Computed values

TlFeI3 [Pnma] by r2SCAN+U+rVV10 → cell volume per atom 33.7 A^3/atom; vs observed: volume 33.77 Å³/atom (diffraction)
Ca2Ga2S5 [P-3m1] by PET-OMAD-S+D3(BJ) (machine-learned potential) → cell volume per atom 21.3 A^3/atom
Ca2ZnTeS2 [Cmc21] by HSE06 → cell volume per atom 30.4 A^3/atom
C5F3BrOS [P21/c] by r2SCAN+D3(BJ) (remark: doubtful: it relaxed to a cell whose proportions differ from the given one's by over 8%) → cell volume per atom 15.8 A^3/atom